Simulation summary

With PET-OMAD-S (machine-learned potential), we obtain for Ta5Nb2 [I4/mmm] (-4.5% biaxial strain in the (001) plane) an atomic volume of 17.0 Å3/atom.

Calculations on the MoSi2(001) [I4/mmm]/Si2N2O(110) [Cmc21] interface with r2SCAN+rVV10 yield a minimum interfacial distance of 1.76 Å and an interfacial dipole of -0.323 eV.

Calculations on a (131) slab of Fe2Ni [No. 63] (terminated by Fe2Ni over Fe2Ni) with DFT-r2SCAN yield a surface energy per unit area of 2.23 J m⁻².

Calculations on MnCo3 [No. 59] with r2SCAN+DMFT at 600 K with a fixed double counting yield a magnetic-ion PDOS normalized to the total DOS at the poorer DMFT gap edge (0 when the gap is absent or determined by a wide band) of 0.00 %.

Calculations on BaSr3Mg2As4 [No. 8] with MACE-MPA-0 (machine-learned potential) yield a lowest Γ-point phonon frequency excluding acoustic modes (imaginary reported as negative) of 62.01 cm^-1.

Calculations on RbCaMnBr5 [No. 15] with r2SCAN+U+rVV10 yield an atomic volume of 34.9 Å3/atom.

With DFT-HSE06, we obtain for InRhF6 [No. 148] a calculated band gap E_g of 3.84 eV.

Calculations on NaSr2ReO6 [No. 14] with DFT-HSE06 yield a calculated band gap E_g of 3.60 eV.

Calculations on CaCo2F6 [No. 162] with r2SCAN+U shifted to the HSE06 gap yield a direct absorption edge (α = 1 μm⁻¹) of 5.15 eV, a calculated blueshift of the absorption onset from the bandgap of 0.08 eV, a direct absorption edge (α = 10 μm⁻¹) of 7.90 eV, a direct-transition absorption coefficient α(589 nm) of 0.00 per μm and a photovoltaic efficiency limit of a 0.5 μm film from direct optical transitions of 0.0 %.

Calculations on beta-LiRhO2 with DFT-r2SCAN yield a mean on-site force constant Φ_ii of Li of 30 N/m, a mean on-site force constant Φ_ii of Rh of 501 N/m and a mean on-site force constant Φ_ii of O of 200 N/m.

With DFT-r2SCAN, we obtain for BaSc2S4 [No. 62] an rms displacement of S along the a axis at 298 K of 0.086 Å, a root mean square displacement (RMSD) of S along the crystallographic b axis at 298 K of 0.082 Å and a 298 K rms displacement ⟨u_c²⟩^(1/2) of sulfur atoms of 0.089 Å.

Calculations on Heusler Ni2TiSn with DFT-r2SCAN yield a modulus of rigidity (G) of 47 GPa and an E of 129 GPa.

Calculations on Rb2CdSnTe4 [No. 121] with PET-OMAD-S+D3(BJ) (machine-learned potential) yield a C44 of 15.03 GPa, a Poisson's ratio ν_H in the Hill approximation of 0.239, a polycrystalline longitudinal sound velocity of 2.785 km s⁻¹, a v_t (polycrystal) of 1.631 km s⁻¹ and a Debye temperature from elastic constants of 169.3 K.

Calculations on K2WCl6 [No. 12] with r2SCAN+U+rVV10 yield an electron effective mass at 18° from the normal to the bc plane of 3.5 m_0, an electron effective mass along b of 6.7 m_0 and a conduction-band effective mass at 18° from the c axis of 7.6 m_0.

With r2SCAN+rVV10, we obtain for PuBr3·6H2O [No. 13] an opposite-spin valence band edge below the VBM of 2.29 eV and an E_CBM(opposite spin) − E_CBM of 1.64 eV.

Calculations on conduction electrons in Cu2GeO3 [No. 44] with HSE06 + SOC yield a S at carrier concentration 1e+18 cm⁻³ and T = 900 K of -527 μV/K, a S at carrier concentration 1e+19 cm⁻³ and T = 900 K of -332 μV/K and a S at carrier concentration 1e+20 cm⁻³ and T = 900 K of -152 μV/K.

Calculations on CuMnO2 [No. 2] ([100] axis strained uniaxially by +0.5%) with DFT-r2SCAN yield a maximum local spin moment of 3.704 μB, an E(ε) − E(0) of 0.134 meV/atom and a σ_uniaxial (tensile > 0) of 1.054 GPa. In experiments on unstrained CuMnO2 (triclinic low-temperature crednerite (C-1 setting), P-1), the ordered moment is 3.03 μB (for Mn, 4 K, neutron powder diffraction).

Calculations on CaPt4Zn8 [I4/mmm] with DFT-r2SCAN yield a V_zz at the Ca nucleus of 1.58 ×10²¹ V/m², a η_Q(Ca) of 0.00, an absolute value of eQV_zz/h at the calcium nucleus of 1.56 MHz and a highest pure quadrupole resonance frequency of calcium of 0.335 MHz.

With DFT-r2SCAN, we obtain for orthorhombic Pt3Si a modulus of rigidity (G) of 49 GPa and an E of 136 GPa.

With r2SCAN+rVV10, we obtain for the GaN(10-10) [P63mc]/BeS(110) [F-43m] interface an ideal work of separation of 0.854 J m⁻², a minimum interfacial distance of 1.61 Å and an interfacial dipole of -1.16 eV.

Calculations on the Mössbauer hyperfine parameters of 155Gd in Gd2CCl [No. 166] with DFT-r2SCAN yield a Gd isomer shift relative to the SmPd3 source of 0.39 mm/s, a quadrupole coupling eQV_zz at the Gd site of 4.32 mm/s, a V_zz at the Gd nucleus of 9.81 ×10²¹ V/m² and a η_Q(Gd) of 0.00.

Calculations on silver incorporated on the magnesium sublattice in SrMg2PtGe [No. 107] (1 out of 10) with optB88-vdW yield a DOS near E_F (about ±0.4 eV) of 0.474 states/eV per atom.

Calculations on Li2BON [Pmmn] with DFT-HSE06 yield a calculated E_g^dir of 4.91 eV.

With DFT-PBEsol, we obtain for Ca3Pd2 [Immm] a lowest Γ-point phonon frequency excluding acoustic modes (imaginary reported as negative) of 61.99 cm^-1, an electron-phonon coupling strength λ of 0.217 and an electronic MFP λ_e (T = 300 K) of 12.62 nm.